Computed values

Calculations on rhombohedral V2Mn3Ca2Ba7O20 in R-3m, #166 with HSE06 yield a computed lowest direct bandgap of 3.59 eV. Calculations on LaRuGeF in P4/nmm with r2SCAN yield a rigidity modulus of 52.1 GPa, an E-modulus of 134 GPa, a Poisson coefficient of 0.29, a density of 7.58 g/cc, a B of 103 GPa and a Ranganathan–Ostoja-Starzewski anisotropy index of 0.43. With r2SCAN, we obtain for monoclinic Sc6GeAs2S3 in C2/m, #12 a Sc 3d partial density of states at the Fermi level per eV per Sc atom of 0.48, a Ge 4s partial density of states at the Fermi level per eV per Ge atom of 0.002, a Ge 4p partial density of states at the Fermi level per eV per Ge atom of 0.11, an As 4s partial density of states at the Fermi level per eV per As atom of 0.002, an As 4p partial density of states at the Fermi level per eV per As atom of 0.069 and a S 3p partial density of states at the Fermi level per eV per S atom of 0.050. Calculations on trigonal Bi2Zn2NaRb in P-3m1, #164 with PET-OMat-S (machine-learned potential) (remark: without LO-TO splitting) yield a highest-frequency Γ mode without LO–TO splitting of 158 1/cm. Calculations on rhombohedral TlRbO2 in R-3m, #166 with HSE06 yield a computed bandgap energy of 2.04 eV. With LDA, we obtain for cubic CuAu in Pm-3m, #221 a K0 of 183 GPa. When CuAu (alloy, Fm-3m) is measured, the bulk modulus is 163 GPa ((C11+2C12)/3 from measured elastic constants). With r2SCAN+SOC, we obtain for tetragonal RhYBC in P4/nmm, #129 a DOS near EF (about ±0.2 eV) of 0.383 states/eV per atom. Calculations on the neutral point defect v_Ta in tetragonal In2Pd9Ta in P4/mmm, #123 (Ta-rich conditions) with r2SCAN yield an energy of formation with atoms fixed at their unrelaxed positions of 3.85 eV and a change in net magnetic moment of 0.0 Bohr magnetons. Calculations on LaNiPdGa in P-6m2 with r2SCAN yield an average QTAIM atomic volume of La of 22.6 Å^3, an average QTAIM atomic volume of Ni of 16.6 Å^3, an average QTAIM atomic volume of Pd of 21.3 Å^3 and an average QTAIM atomic volume of Ga of 17.6 Å^3. With r2SCAN, we obtain for tetragonal RuTaBaAs2 in I-4m2, #119 a rigidity modulus of 25.4 GPa, an E-modulus of 69.4 GPa, a Poisson coefficient of 0.37, a density of 8.44 g/cc, a B of 86.3 GPa and a Ranganathan–Ostoja-Starzewski anisotropy index of 0.34. With r2SCAN+rVV10, we obtain for trigonal Ba6N3I2Cl in P-3m1, #164 a closest Ba–N contact distance of 2.80 Å, a closest Ba–Cl contact distance of 3.31 Å and a closest Ba–I contact distance of 3.62 Å. Calculations on orthorhombic Al2In3Ba3 in Cmcm, #63 with r2SCAN yield a color coordinate L* of 79, a CIE a* of 0.00, a yellowness (b*) of -3 and a CIELAB chroma of 3. With PBEsol, we obtain for Ni7Ag in Fm-3m a lowest optical phonon frequency at Γ (imaginary shown as negative) of 110.7 1/cm. Calculations on trigonal AlSiO3 in P-31m, #162 with TASK yield a computed bandgap energy of 5.52 eV. With r2SCAN+rVV10 with HSE06 band edges, we obtain for the Fm-3m NiO(100)/P42/mnm TiO2(100) heterointerface a valence-band edge of NiO above that of TiO2 of 0.754 eV and a conduction-band edge of NiO above that of TiO2 of 2.01 eV. With r2SCAN, we obtain for Ba2PdZn6 in P-3m1 a color coordinate L* of 84, a CIE a* of 1, a yellowness (b*) of 5 and a CIELAB chroma of 5. Calculations on orthorhombic Al2MgSiN4 in Pmn21, #31 with a hybrid's calculation of manganese's light (HSE06 ΔSCF on r2SCAN+U's structure, scaled to measurement) yield a Mn²⁺ emission energy of 1.946 eV. With r2SCAN with HSE06's shift, we obtain for amorphous Hf71Al29 oxynitride with 49% N (remark: a learned potential made the glass) a computed Tauc gap of 3.336 eV and a refractive index n at λ = 633 nm of 2.336. With r2SCAN with HSE06 band edges, we obtain for In on Mo's site in LiInMo3O8 in P3m1 (remark: further charges may be stable) a number of unpaired electrons in the +1 charge state of 0.00, a number of unpaired electrons in the 0 charge state of 1 and a number of unpaired electrons in the -1 charge state of 0.00. With r2SCAN, we obtain for tetragonal Zn2RhBaGe in P4/mmm, #123 a mean ε2 over 800–2500 nm (interband only, no Drude term) of 11. Calculations on orthorhombic GaIrFe in Pnma, #62 with r2SCAN+rVV10 yield an E_f of -0.29 eV/atom. Calculations on electrons as charge carriers in tetragonal PdFeHf2Sb2 in I-42d, #122 with HSE06+SOC yield an absolute Seebeck coefficient S(T = 900 K) at doping level N = 1e+18 cm⁻³ of -660 μV K⁻¹, an absolute Seebeck coefficient S(T = 900 K) at doping level N = 1e+19 cm⁻³ of -500 μV K⁻¹, an absolute Seebeck coefficient S(T = 900 K) at doping level N = 1e+20 cm⁻³ of -307 μV K⁻¹ and an absolute Seebeck coefficient S(T = 900 K) at doping level N = 1e+21 cm⁻³ of -148 μV K⁻¹. With r2SCAN+rVV10, we obtain for trigonal Tc2HgLaO8 in P-3m1, #164 a ⟨q_Bader⟩(La) of 2.27 e, a ⟨q_Bader⟩(Hg) of 0.12 e, a ⟨q_Bader⟩(Tc) of 2.53 e and a ⟨q_Bader⟩(O) of -0.93 e. With r2SCAN, we obtain for trigonal Pt6BaB4 in P-3m1, #164 (remark: metallic, and in good metals electrons carry most of the heat) a K/μ of 4.41, a vl of 4.27 km/s, a sound velocity vT (shear mode) of 1.78 km/s, a mean sound velocity vm of 2.01 km/s, a Debye temperature of 238 K and a glass limit of κ_lat of 0.69 W/(m K).